Within r²SCAN+D3(BJ), Nb2SnSSe5 [P3m1] is found to have a minimum optical phonon frequency ω_min at the Γ point (imaginary modes negative) of 21.19 cm^-1.

PdSn [Cmcm] was studied in PBEsol, where its minimum optical phonon frequency ω_min at the Γ point (imaginary modes negative) equals 71.30 cm^-1.

hexagonal molybdenum phosphide (biaxial ε_∥ = -1%, (11-20) plane) was studied in PBEsol, where its minimum optical phonon frequency ω_min at the Γ point (imaginary modes negative) equals 419.3 cm^-1, its electron-phonon coupling strength λ equals 0.263 and its electronic MFP λ_e (T = 300 K) equals 11.50 nm.

CdYAuGa [F-43m] was studied in WC, where its minimum optical phonon frequency ω_min at the Γ point (imaginary modes negative) equals 106.7 cm^-1.

Within r2SCAN, Au2AsPO8 [C2] is found to have a minimum optical phonon frequency ω_min at the Γ point (imaginary modes negative) of 90.44 cm^-1, an ε_∞ (isotropic average) of 3.933 and a mean long-wavelength refractive index of 1.983.

ilmenite-type sodium manganese trichloride (biaxial ε_∥ = +1.5%, (11-20) plane) was studied in SevenNet-l3i5 (machine-learned potential), where its minimum optical phonon frequency ω_min at the Γ point (imaginary modes negative) equals 76.15 cm^-1.

InGa4Al3Sb8 [R3m] was studied in PET-OMat-S (machine-learned potential), where its minimum optical phonon frequency ω_min at the Γ point (imaginary modes negative) equals 22.67 cm^-1, its orientation-averaged phonon thermal conductivity at 300 K equals 9.987 W/m-K, its lattice thermal conductivity perpendicular to the c axis at 300 K equals 11.71 W/m-K, its lattice contribution to the c-axis thermal conductivity at 300 K equals 6.548 W/m-K and its mean phonon thermal conductivity κ_ph at 300 K, excluding phonon-isotope scattering equals 10.11 W/m-K.

Within PBEsol, BAl2N3 [Cc] is found to have a minimum optical phonon frequency ω_min at the Γ point (imaginary modes negative) of 244.1 cm^-1, an ε_∞ (isotropic average) of 4.873 and a mean long-wavelength refractive index of 2.208.

silver(I) chloride (AgCl) [P6_3mc] was studied in HSE06, where its minimum optical phonon frequency ω_min at the Γ point (imaginary modes negative) equals 22.49 cm^-1.

Ca2Ir2ZnSi [P4mm] was studied in PET-MAD-S 1.6 (machine-learned potential), where its minimum optical phonon frequency ω_min at the Γ point (imaginary modes negative) equals 101.2 cm^-1.

Within PBEsol, LaTaO4 [Cmc21] (+2% uniaxial strain along [010]) is found to have a minimum optical phonon frequency ω_min at the Γ point (imaginary modes negative) of 56.39 cm^-1, an ε_∞ (isotropic average) of 5.128 and a mean long-wavelength refractive index of 2.264. Experiment gives unstrained LaTaO4 (monoclinic P21/c) an electronic permittivity of 4.63 (ceramic, 300 K, infrared reflectivity fit).

Within optPBE-vdW, In3AlP2As2 [Amm2] is found to have a minimum optical phonon frequency ω_min at the Γ point (imaginary modes negative) of 45.15 cm^-1.